Calculated properties

When MgRh (Pm-3m) is measured, a = 3.099 Å (X-ray powder diffraction). DFT-PBEsol gives CsCl-type MgRh a lattice constant a of 3.083 Å, a density of 7.207 g/cm³, a mean distance to the nearest neighbour of 2.670 Å and a mean distance from Rh to its 8 nearest neighbours of 2.670 Å.
PBE+U gives LiBaFeF6 (space group P-31c) a lattice constant a of 5.344 Å and a lattice constant c of 11.15 Å.
Experiment gives AlP (F-43m) at ambient pressure a = 5.45 Å (300 K). Experiment gives AlP (cubic, F-43m) at ambient pressure a density of 2.4 g/cm³ (300 K). DFT-PBEsol predicts that zinc-blende AlP (space group F-43m) (at 1.5 GPa) has a lattice constant a of 5.437 Å, a density of 2.395 g/cm³, a mean distance to the nearest neighbour of 2.354 Å, a shortest distance from Al to its first shell of neighbours of 2.354 Å, a longest distance from Al to its first shell of neighbours of 2.354 Å and a change in volume of -1.652 %.
In the lab, unstrained BaF2 (Fm-3m) shows a = 6.2 Å and a density of 4.8 g/cm³. DFT-PBEsol gives cubic BaF2 (space group Fm-3m) (-1% biaxial strain in the (111) plane) a lattice constant a of 6.142 Å, a density of 5.026 g/cm³, a mean distance to the nearest neighbour of 2.653 Å, a shortest distance from F to its first shell of neighbours of 2.653 Å, a longest distance from F to its first shell of neighbours of 2.679 Å and a strain normal to the (111) plane of 0.956 %.